Calculated properties

KZnSb (P6_3/mmc) | HSE06 hybrid DFT | clamped-ion dielectric permittivity ε(∞) 8.57 | index of refraction (n) 2.93 | optical anisotropy Δn 1.071 | below-bandgap Fresnel reflectance 0.241 | electronic polarisability 15.6 Å³ per formula unit
Li5SbO5 (C2/m) | r2SCAN meta-GGA | clamped-ion dielectric permittivity ε(∞) 3.04 | vibrational part of the static dielectric constant 7.88 | index of refraction (n) 1.74 | optical anisotropy Δn 0.038 | below-bandgap Fresnel reflectance 0.074 | electronic polarisability 10.3 Å³ per formula unit
Mn2GeTe2F2 (P-4m2) | HSE06 hybrid DFT | clamped-ion dielectric permittivity ε(∞) 10.3 | index of refraction (n) 3.21 | optical anisotropy Δn 0.617 | below-bandgap Fresnel reflectance 0.275 | electronic polarisability 25.6 Å³ per formula unit
strontium nickelate (SrNiO3) (P6_3mc) | HSE06 hybrid DFT | clamped-ion dielectric permittivity ε(∞) 5.26 | index of refraction (n) 2.29 | optical anisotropy Δn 0.763 | below-bandgap Fresnel reflectance 0.154 | electronic polarisability 8.38 Å³ per formula unit
Zn3Al2S6 (R3) | r2SCAN meta-GGA | clamped-ion dielectric permittivity ε(∞) 4.91 | vibrational part of the static dielectric constant 3.05 | index of refraction (n) 2.22 | optical anisotropy Δn 0.022 | below-bandgap Fresnel reflectance 0.143 | electronic polarisability 30.8 Å³ per formula unit
CuNb13O33 (C2/m) | r2SCAN meta-GGA (remark: has imaginary modes) | clamped-ion dielectric permittivity ε(∞) 5.14 | index of refraction (n) 2.27 | optical anisotropy Δn 0.094 | below-bandgap Fresnel reflectance 0.151 | electronic polarisability 92.5 Å³ per formula unit | frequency of the highest polar LO mode 1003 1/cm
Mg14ZnCoO16 (Pmmm) | r2SCAN+U and HSE06 | clamped-ion dielectric permittivity ε(∞) 3.17 | vibrational part of the static dielectric constant 7.32 | index of refraction (n) 1.78 | optical anisotropy Δn 0.013 | below-bandgap Fresnel reflectance 0.079 | electronic polarisability 30.0 Å³ per formula unit
alluaudite-type AgMn3(H2AsO4)(AsO4)2 | HSE06 hybrid DFT | clamped-ion dielectric permittivity ε(∞) 3.28 | index of refraction (n) 1.81 | optical anisotropy Δn 0.032 | below-bandgap Fresnel reflectance 0.083 | electronic polarisability 25.7 Å³ per formula unit
sodium zinc orthosilicate (Na2ZnSiO4) (Pc) | r2SCAN meta-GGA | clamped-ion dielectric permittivity ε(∞) 2.63 | vibrational part of the static dielectric constant 3.18 | index of refraction (n) 1.62 | optical anisotropy Δn 0.021 | below-bandgap Fresnel reflectance 0.056 | electronic polarisability 8.39 Å³ per formula unit
Ba2MnNbO6 (I4/mmm) | HSE06 hybrid DFT | clamped-ion dielectric permittivity ε(∞) 4.94 | index of refraction (n) 2.22 | optical anisotropy Δn 0.150 | below-bandgap Fresnel reflectance 0.144 | electronic polarisability 18.2 Å³ per formula unit
lead(II) oxide (PbO) (P4/nmm) | r2SCAN0 | clamped-ion dielectric permittivity ε(∞) 4.89
Na2NbF6 (P4_2/mnm) | HSE06 hybrid DFT | clamped-ion dielectric permittivity ε(∞) 1.99 | index of refraction (n) 1.41 | optical anisotropy Δn 0.016 | below-bandgap Fresnel reflectance 0.029 | electronic polarisability 7.58 Å³ per formula unit
RbFeSe2 (C2/c) | r2SCAN+rVV10 and HSE06 | clamped-ion dielectric permittivity ε(∞) 5.11 | vibrational part of the static dielectric constant 2.72 | index of refraction (n) 2.26 | optical anisotropy Δn 0.514 | below-bandgap Fresnel reflectance 0.149 | electronic polarisability 16.0 Å³ per formula unit
Ba8CaB6N12 (Pm-3m) | HSE06 hybrid DFT | clamped-ion dielectric permittivity ε(∞) 3.96 | index of refraction (n) 1.99 | optical anisotropy Δn 0.000 | below-bandgap Fresnel reflectance 0.110 | electronic polarisability 58.8 Å³ per formula unit
antifluorite Rb2Te (Fm-3m) | HSE06 hybrid DFT | clamped-ion dielectric permittivity ε(∞) 3.18 | index of refraction (n) 1.78 | optical anisotropy Δn 0.000 | below-bandgap Fresnel reflectance 0.079 | electronic polarisability 15.3 Å³ per formula unit
Sr3CoTa2O9 (P-3m1) | HSE06 hybrid DFT | clamped-ion dielectric permittivity ε(∞) 4.13 | index of refraction (n) 2.03 | optical anisotropy Δn 0.013 | below-bandgap Fresnel reflectance 0.116 | electronic polarisability 23.6 Å³ per formula unit
silicon dicarbodiimide (Si(CN2)2) (Pn-3m) | HSE06 hybrid DFT | clamped-ion dielectric permittivity ε(∞) 2.43 | lowest Γ-point optical vibrational wavenumber -39 1/cm | max. Gamma-point phonon frequency (incl. LO/TO splitting) 2485 1/cm
La6WO12 (R-3) | r2SCAN meta-GGA | clamped-ion dielectric permittivity ε(∞) 4.38 | vibrational part of the static dielectric constant 21.8 | index of refraction (n) 2.09 | optical anisotropy Δn 0.060 | below-bandgap Fresnel reflectance 0.125 | electronic polarisability 38.5 Å³ per formula unit
corundum-type rhodium(III) oxide | HSE06 hybrid DFT | clamped-ion dielectric permittivity ε(∞) 8.85 | index of refraction (n) 2.97 | optical anisotropy Δn 0.138 | below-bandgap Fresnel reflectance 0.247 | electronic polarisability 9.14 Å³ per formula unit
Au(AsF6)F (Imma) | HSE06 hybrid DFT | clamped-ion dielectric permittivity ε(∞) 2.26 | index of refraction (n) 1.50 | optical anisotropy Δn 0.217 | below-bandgap Fresnel reflectance 0.040 | electronic polarisability 10.1 Å³ per formula unit
BaHfS3 (Pnma) | HSE06 hybrid DFT | clamped-ion dielectric permittivity ε(∞) 7.04 | index of refraction (n) 2.65 | optical anisotropy Δn 0.014 | below-bandgap Fresnel reflectance 0.205 | electronic polarisability 19.7 Å³ per formula unit
Y3O3Se (R-3) | r2SCAN meta-GGA | clamped-ion dielectric permittivity ε(∞) 6.69 | vibrational part of the static dielectric constant 8.19 | index of refraction (n) 2.59 | optical anisotropy Δn 0.115 | below-bandgap Fresnel reflectance 0.196 | electronic polarisability 19.8 Å³ per formula unit
TaNbVO6 (P-31c) | HSE06 hybrid DFT | clamped-ion dielectric permittivity ε(∞) 7.25 | index of refraction (n) 2.69 | optical anisotropy Δn 0.195 | below-bandgap Fresnel reflectance 0.210 | electronic polarisability 16.2 Å³ per formula unit
Zn2MnTe3 (Cc) | HSE06 hybrid DFT | clamped-ion dielectric permittivity ε(∞) 6.90 | index of refraction (n) 2.63 | optical anisotropy Δn 0.015 | below-bandgap Fresnel reflectance 0.201 | electronic polarisability 27.6 Å³ per formula unit
BaSO4 (Pnma) | RPBE | clamped-ion dielectric permittivity ε(∞) 2.70
TiRhSn (Cm) | r2SCAN meta-GGA | clamped-ion dielectric permittivity ε(∞) 25.1 | vibrational part of the static dielectric constant 11.2 | index of refraction (n) 5.01 | optical anisotropy Δn 0.155 | below-bandgap Fresnel reflectance 0.445 | electronic polarisability 11.8 Å³ per formula unit
Mn2TiO6 (P4_2/mnm) | HSE06, on the structure from r2SCAN+U | clamped-ion dielectric permittivity ε(∞) 7.52
BaFeCr2O8 (C2/m) | r2SCAN+U and HSE06 | clamped-ion dielectric permittivity ε(∞) 5.09 | vibrational part of the static dielectric constant 6.73 | index of refraction (n) 2.26 | optical anisotropy Δn 0.868 | below-bandgap Fresnel reflectance 0.149 | electronic polarisability 25.1 Å³ per formula unit
bismuth ferrite (BiFeO3) (R3m) | PBEsol+U | clamped-ion dielectric permittivity ε(∞) 7.54 | vibrational part of the static dielectric constant 25.2 | index of refraction (n) 2.75 | optical anisotropy Δn 0.159 | below-bandgap Fresnel reflectance 0.217 | electronic polarisability 10.5 Å³ per formula unit [experimental value: BiFeO3 (R3c): refractive index 2.6 (film, at 635 nm, approximate, on quartz, grown at 700 °C, transmission); BiFeO3 (R3c): size of the birefringence 0.34 (at 550 nm, optically negative, 297 K, retardation measured on an oblique cut)]
BaCaO2 (Pnma) | HSE06 hybrid DFT | clamped-ion dielectric permittivity ε(∞) 3.58 | index of refraction (n) 1.89 | optical anisotropy Δn 0.033 | below-bandgap Fresnel reflectance 0.095 | electronic polarisability 7.77 Å³ per formula unit
Zn5TeSe4 (I-4m2) | r2SCAN meta-GGA | clamped-ion dielectric permittivity ε(∞) 6.75 | vibrational part of the static dielectric constant 3.06 | index of refraction (n) 2.60 | optical anisotropy Δn 0.007 | below-bandgap Fresnel reflectance 0.197 | electronic polarisability 37.4 Å³ per formula unit
Mn2Si(P2O7)2 (C2/c) | HSE06 hybrid DFT | clamped-ion dielectric permittivity ε(∞) 2.55 | index of refraction (n) 1.60 | optical anisotropy Δn 0.015 | below-bandgap Fresnel reflectance 0.053 | electronic polarisability 21.4 Å³ per formula unit